Computed values

Q: What does HSE06 + spin-orbit coupling give for mobile holes (h⁺) in Sc₂SeS₂ [Immm, no. 71]?
A: The 900 K Seebeck coefficient when doped to 1e+18 carriers per cubic centimeter is 677 μV K⁻¹, the 900 K Seebeck coefficient when doped to 1e+19 carriers per cubic centimeter is 480 μV K⁻¹, the 900 K Seebeck coefficient when doped to 1e+20 carriers per cubic centimeter is 294 μV K⁻¹ and the 900 K Seebeck coefficient when doped to 1e+21 carriers per cubic centimeter is 140 μV K⁻¹.

Q: What does hybrid DFT (HSE06) give for As on Si's site next to P on C's site in 4H-SiC [P63mc] (remark: As_Si–P_C(+2) can rearrange into a lower defect; As_Si–P_C(0) can rearrange into a lower defect)?
A: The (2+/0) CTL above the VBM is 2.52 eV and the (2+/0) CTL below the CBM is 0.62 eV.

Q: What does r2SCAN shifted to the HSE06 gap give for MgAl4S7 [Pmn21]?
A: The direct absorption edge (α = 1 μm⁻¹) is 4.27 eV, the calculated offset of the absorption onset above the band gap is 0.21 eV, the direct absorption edge (α = 10 μm⁻¹) is 5.03 eV, the direct-transition absorption coefficient α(589 nm) is 0.00 per μm and the ideal solar conversion efficiency of a 0.5 micron thick PV cell without phonon-assisted absorption is 0.0 %.

Q: What does HSE06 with r2SCAN's spin-orbit shift give for ZrNBr on MoS2?
A: The calculated bandgap of MoS₂ is 2.07 eV and the calculated bandgap of ZrNBr is 2.58 eV.

Task: estimate the DFT (r2SCAN) result for SnCu₄Ti [F-43m, no. 216].
Answer: electric field gradient Vzz at Ti 0.00 ×10²¹ V/m², electric field gradient Vzz at Cu -4.98 ×10²¹ V/m², ηQ(Cu) 0.00, Cu quadrupolar coupling constant CQ (absolute value) 26.5 MHz, highest NQR transition frequency for Cu 13.3 MHz and electric field gradient Vzz at Sn 0.00 ×10²¹ V/m²

Task: estimate the r2SCAN shifted to the HSE06 gap result for IrLa₆O₁₂ [R-3, no. 148].
Answer: calculated offset of the absorption onset above the band gap 0.04 eV, direct absorption edge (α = 10 μm⁻¹) 2.94 eV, direct-transition absorption coefficient α(589 nm) 0.00 per μm and ideal solar conversion efficiency of a 0.5 micron thick PV cell without phonon-assisted absorption 11.8 %

Q: What does DFT (r2SCAN) give for Pd₃TiLa₂Sb₄ [P-4m2, no. 115]?
A: The bulk modulus is 94 GPa.

Task: estimate the DFT (r2SCAN) result for cubic zinc peroxide (remark: without LO-TO splitting).
Answer: highest optical phonon frequency at Γ 882 cm^-1

As measured, unstrained MgSe (zincblende, F-43m) has a band gap of 4.0 eV.
Q: What does SCAN0 give for zinc-blende MgSe [F-43m] (+1.2% shear strain between [001] and [110])?
A: The calculated min. direct gap is 4.616 eV.

Task: estimate the DFT (r2SCAN) result for Au₂ThP₂ [P-3m1, no. 164].
Answer: distance between the nearest gold and phosphorus atoms 2.50 angstrom and distance between the nearest thorium and phosphorus atoms 2.96 angstrom

Task: estimate the DFT (r2SCAN) result for Ga₃Mg₉Sr(021) surface [C2/m, no. 12] (terminated by a half-occupied layer of Mg over Mg and MgGa₃ and, on the other side, terminated by a half-occupied layer of Mg over SrMg₄).
Answer: mean E_surf 0.75 J m-2 and mean surface stress (fxx + fyy)/2 (tension positive) 0.8 N/m

Q: What does r2SCAN+rVV10 give for the (02-21) surface of SrGe2 [P-3m1]?
A: The work function φ is 3.61 eV.

Task: estimate the a hybrid's calculation of manganese's light (HSE06 ΔSCF on r2SCAN+U's structure, scaled to measurement) result for CaAs₂O₆ [P-31m, no. 162].
Answer: Mn²⁺ emission energy 2.46 eV

Task: estimate the DFT (r2SCAN) result for Pb3Zn2Se2Te3 [Imm2].
Answer: enthalpy of formation -0.41 eV atom⁻¹

Task: estimate the DFT (r2SCAN) result for Sr2Ni3 [Cmce].
Answer: colour parameter L* 78, CIELAB a* (+ red, − green) 1, CIE b* 3 and C* (CIELAB color) 3

Task: estimate the DFT (r2SCAN) result for BiZnNa [P4/nmm, no. 129] (temperature: 750, phases: both).
Answer: AIMD crystal volume at 750 K 28.14 Å³ per atom

Q: What does DD-RSH-CAM give for substitutional F on the S site (F_S) in Cd₄Te₃S [Pmm2, no. 25]?
A: The (+/-) CTL above the VBM is 1.40 eV and the (+/-) CTL below the CBM is 0.30 eV.

Q: What does DFT (r2SCAN) give for Ca₅Ge₃ [I4/mcm, no. 140]?
A: The imaginary part of the interband dielectric function at 0.5 eV is 4.1, the imaginary part of the interband dielectric function at 0.75 eV is 3.7, the imaginary part of the interband dielectric function at 1 eV is 6.2, the imaginary part of the interband dielectric function at 1.25 eV is 7.4, the imaginary part of the interband dielectric function at 1.5 eV is 8.9 and the imaginary part of the interband dielectric function at 2 eV is 10.

Q: What does DFT (r2SCAN) give for Rb2KHg2F7 [I4/mmm]?
A: The electron band mass is 0.55 m0.

Q: What does DFT (r2SCAN) give for Ag₂Mg₄Sr(110) surface [P4₂/mnm, no. 136] (terminated by Ag (out of Mg₂Ag) over 2 Mg (out of Mg₂Ag) and 2 Mg)?
A: The surface energy per unit area is 0.86 J m-2.

Task: estimate the DFT (r2SCAN) result for Al₂CsP₅O₁₆ [Pc, no. 7].
Answer: calculated minimum direct band gap 6.21 eV

Task: estimate the r2SCAN+D3(BJ) result for Ga₂In₂SSe₃ [Pm, no. 6] (biaxially strained by -3% in the (001) plane, cell otherwise fixed).
Answer: lowest zone-center optical phonon frequency (negative if imaginary) 49.05 cm^-1

Task: estimate the r2SCAN+rVV10 with HSE06 band edges result for the orthorhombic GeS(001)/orthorhombic Si₂N₂O(110) heterointerface.
Answer: VBM of GeS relative to Si₂N₂O 1.83 eV and CBM of GeS relative to Si₂N₂O -3.13 eV

Task: estimate the DFT (r2SCAN) result for ZrGe [Cmcm].
Answer: Ge quadrupolar coupling constant CQ (absolute value) 32.4 MHz and highest NQR transition frequency for Ge 5.33 MHz

Q: What does DFT (r2SCAN) give for a neutral Br vacancy in KNaHg2Br6 [R-3] (40-atom cell)?
A: The avg. 1NN radial relaxation around the defect (+ outward, − inward) is 0.216 angstrom and the max. displacement of host atoms is 1.156 angstrom.

Q: What does DFT (PBEsol) give for MgSnC2N4 [R-3m]?
A: The polycrystalline shear modulus in the Voigt-Reuss-Hill approximation is 19.32 GPa, the polycrystalline Young's modulus (Hill) is 53.45 GPa, the elastic constant C11 is 80.54 GPa, the elastic constant C12 is 48.33 GPa and the elastic constant C13 is 72.17 GPa.

Task: estimate the DFT (r2SCAN) result for CuPtFe₂ [P4/mmm, no. 123].
Answer: Fe–Fe nearest-neighbor distance 2.58 angstrom and distance between the nearest platinum and copper atoms 2.58 angstrom

Task: estimate the hybrid DFT (HSE06) result for AgO₂F [C222₁, no. 20].
Answer: largest unsigned sphere-projected magnetic moment among oxygen sites 0.52 Bohr magnetons

Q: What does r2SCAN+U give for V₂HfBa₃O₉ [C2, no. 5] (absolute temperature 300 K)?
A: The κph is 5.0 W/m-K, the κ_lat without phonon-isotope scattering is 5.0 W/m-K, the κ_lat (grain size 100 nm) is 3.5 W/m-K, the lattice thermal diffusivity is 2.0 mm²/s, the CV is 2.55 MJ/(m³ K) and the anharmonic phonon linewidth as a percentage of phonon frequency (weighted by heat capacity) is 2.2.

Q: What does DFT (r2SCAN) give for amorphous Ta53Ti47 oxide (remark: a learned potential made the glass)?
A: The ε(0) is 22.827.

Q: What does DFT (r2SCAN) give for U₃SrK₄O₁₂ [Im-3m, no. 229]?
A: The bulk/shear modulus ratio is 2.14, the speed of longitudinal sound waves is 5.39 km/s, the transverse wave speed cT is 2.89 km/s, the Debye-averaged speed of sound is 3.23 km/s, the θD is 378 K and the minimum phonon thermal conductivity is 0.96 W/m-K.

Task: estimate the DFT (r2SCAN) result for an O–Se defect pair (O_As–Se_As) in zinc-blende gallium arsenide (remark: the host may rearrange around O_As–Se_As(0); the host may rearrange around O_As(-1)).
Answer: E_bind (> 0 is attractive) for (O_As-Se_As)⁰ from O_As⁻ + Se_As⁺ 0.84 eV